First-principles data

Crystal & Symmetry & Case & experimental value & Method & Remark & Result \\
\hline
zirconium tungstate & P213, cubic & substitutional Mn impurity at the Zr site (Mn_Zr) & - & r2SCAN with HSE06 band edges & further charges may be stable & zero phonon line (hole capture at charge -1) 2.82 eV; relaxation energy (hole capture at charge -1) 1.11 eV; mean phonon energy (hole capture at charge -1) 77 meV; classical barrier to nonradiative capture (hole capture at charge -1) 0.66 eV; emission peak if radiative (hole capture at charge -1) 1.71 eV; emission width at 300 K (hole capture at charge -1) 0.72 eV \\
β-gallium sesquioxide & - & - & volume 10.44 Å³/atom (273 K, diffraction) & PBEsol, at 300 K with vibrations & - & volume at 300 K with vibrations by PBEsol 10.66 Å³ per atom \\
Ag2HgGeTe4 & I-4, tetragonal & - & - & r2SCAN+rVV10 & - & lattice thermal conductivity along a at 300 K by the Boltzmann equation in r2SCAN 0.45 W/(m K); lattice thermal conductivity along b at 300 K by the Boltzmann equation in r2SCAN 0.45 W/(m K); lattice thermal conductivity along c at 300 K by the Boltzmann equation in r2SCAN 0.32 W/(m K); free path beyond which half of the heat is carried at 300 K by the Boltzmann equation in r2SCAN 5.4 nm; mean lattice thermal conductivity with one isotope of each element at 300 K by the Boltzmann equation in r2SCAN 0.41 W/(m K); share of the heat-carrying phonons' scattering that is by four-phonon collisions at 300 K by the Boltzmann equation in r2SCAN 32.0 % \\
TiVO4 & Cmmm, orthorhombic & - & - & r2SCAN+U & - & electron density of states mass 4.1 m_e; effective density of conduction states at 300 K 2.1e+20 per cm³; distance to the next conduction band of its spin 0.00 eV; hole mass 2.8 m_e; hole density of states mass 6.7 m_e; effective density of valence states at 300 K 4.4e+20 per cm³ \\
betaII-lithium zinc orthosilicate & - & at T = 600 K & - & r2SCAN meta-GGA & - & median free path (heat carriers) 37 nm; median speed (heat carriers) 3.4 km/s; median lifetime (heat carriers) 9.2 ps \\
BGaAl3As5 & Imm2, orthorhombic & - & - & GFN1-xTB (tight binding) & - & bulk modulus 76 GPa \\
Ta3N5 (110) with a Pd7Se4 (100) overlayer & - & - & - & r2SCAN+rVV10 & - & shortest distance across 2.15 Å \\
tungsten(IV) chloride & C2/m, monoclinic & - & - & r2SCAN+rVV10 & - & calculated widest gap near the Fermi level 0.866 eV; calculated gap between filled and empty levels 0.377 eV \\
face-centered cubic nickel & - & - & - & PBEsol+DMFT & - & largest lasting moment of a d shell in the paramagnet 0.311 μB; largest instantaneous moment of a d shell 1.039 μB; mass enhancement of the quasiparticles 2.225 \\
bismuth vanadium tetraoxide & Ama2, orthorhombic & - & BiVO4 (pucherite, Pbcn): density 6.69 g/cm³ & r2SCAN meta-GGA & - & density 5.02 g/cm³; cohesive energy 5.02 eV/atom \\
ScRuSb & P-62m, hexagonal & Mössbauer signal from 99Ru nuclei & - & r2SCAN meta-GGA & - & isomer shift against Ru metal (Ru) -0.58 mm/s; quadrupole coupling (Ru) -0.11 mm/s; field gradient Vzz (Ru) -1.37 ×10²¹ V/m²; field gradient's asymmetry (Ru) 0.65 \\
Ni3Ti(PO4)4 & Pm, monoclinic & - & - & r2SCAN+U & - & bulk over shear modulus 1.18; longitudinal sound speed 6.03 km/s; transverse sound speed 3.81 km/s; mean sound speed 4.19 km/s; Debye temperature 562 K; minimum lattice thermal conductivity 1.5 W/(m K) \\